TiMoC (I-4m2); PET-MAD-S 1.6 (machine-learned potential); E_f -0.48 eV/atom
TiVB4 (P6/mmm); r2SCAN; E_f -0.94 eV/atom
LiCo2Se4 (P-3m1); PBE; E_f -0.48 eV/atom
Ta₃Si (Pm-3n), fixed V₃Si cell; PBE+rVV10L; mean density of states in a window of roughly ±0.2 eV centred on EF 0.716 states/eV per atom
zincblende Si₀.₅Ge₀.₅ (F-43m), (001) biaxial strain, ε = -2.4%; PBEsol; lowest q = 0 optical phonon frequency ν_opt (minus sign if imaginary) 419.7 cm^-1
pyrochlore NaSbO₃; r2SCAN; atomic volume 13.5 Å³/atom [lab value: volume 13.27 Å³/atom (diffraction)]
Heusler TiNi2Ga (Fm-3m); PBEsol; theoretical density 7.963 g/cm^3; ⟨dNN⟩ 2.515 Å; unit-cell parameter a 5.809 Å; average distance from the Ga site to its 8 nearest neighbors 2.515 Å [lab value: a = 5.88 Å (diffraction)]
cubic K₂TeBr₆; r²SCAN+rVV10; atomic volume 33.3 Å³/atom [lab value: volume 34.47 Å³/atom (diffraction)]